Calculated properties

Calculations on SnVO2 (C2/m) with HSE06 yield a sizes of the largest moments within atomic spheres (V) of 1.55 μB.

Calculations on Cu5O4(AsO4)2 (P-1) with HSE06 yield a sizes of the largest moments within atomic spheres (Cu) of 0.74 μB.

Calculations on rhombohedral BaZnF₆ (R3̄m) with HSE06 yield a sizes of the largest moments within atomic spheres (Zn) of 0.43 μB and a sizes of the largest moments within atomic spheres (F) of 0.25 μB.

With HSE06, we obtain for Mg30NiVO32 (P4/mmm) a sizes of the largest moments within atomic spheres (V) of 2.23 μB and a sizes of the largest moments within atomic spheres (Ni) of 1.71 μB.

With HSE06, we obtain for monoclinic CsMnGa₂(PO₄)₃·2H₂O (C2/c) a sizes of the largest moments within atomic spheres (Mn) of 4.20 μB.

Calculations on monoclinic CuCr₂(P₂O₇)₂ (P2₁/c) with HSE06 yield a sizes of the largest moments within atomic spheres (Cr) of 2.42 μB and a sizes of the largest moments within atomic spheres (Cu) of 0.77 μB.

Calculations on monoclinic MgCrO(PO₄) (C2/c) with HSE06 yield a sizes of the largest moments within atomic spheres (Cr) of 2.32 μB.

With HSE06, we obtain for trigonal Sr₃NiRu₂O₉ (P3̄m1) a sizes of the largest moments within atomic spheres (Ni) of 1.73 μB, a sizes of the largest moments within atomic spheres (Ru) of 1.57 μB and a sizes of the largest moments within atomic spheres (O) of 0.18 μB.

With HSE06, we obtain for tetragonal CrZrSnO₆ (P4₂nm) a sizes of the largest moments within atomic spheres (Cr) of 1.74 μB.

With HSE06, we obtain for monoclinic LiPm₂IrO₆ (P2₁/c) (remark: 4f moments left out) a sizes of the largest moments within atomic spheres (Ir) of 0.89 μB and a sizes of the largest moments within atomic spheres (O) of 0.18 μB.

With HSE06, we obtain for pyrochlore Lu₂V₂O₇ a sizes of the largest moments within atomic spheres (V) of 0.82 μB. When Lu2V2O7 (Fd-3m) is measured, the ordered moment is 0.95 μB (powder, for V, 5 K, SQUID saturation moment per V).

Calculations on triclinic MnV₄O₁₂ (P1) with HSE06 yield a sizes of the largest moments within atomic spheres (Mn) of 2.54 μB.

With HSE06, we obtain for monoclinic KCr₂HfO₈ (C2/m) a sizes of the largest moments within atomic spheres (Cr) of 0.45 μB.

Calculations on monoclinic BiCuIrO₅ (Cc) with HSE06 yield a sizes of the largest moments within atomic spheres (Ir) of 0.73 μB, a sizes of the largest moments within atomic spheres (Cu) of 0.72 μB and a sizes of the largest moments within atomic spheres (O) of 0.27 μB.

With HSE06, we obtain for monoclinic Ag₃Hg₂Cl₈ (C2/m) a sizes of the largest moments within atomic spheres (Ag) of 0.36 μB and a sizes of the largest moments within atomic spheres (Cl) of 0.11 μB.

Calculations on Mn2Nb2O7 (C2/m) with HSE06 yield a sizes of the largest moments within atomic spheres (Mn) of 4.19 μB.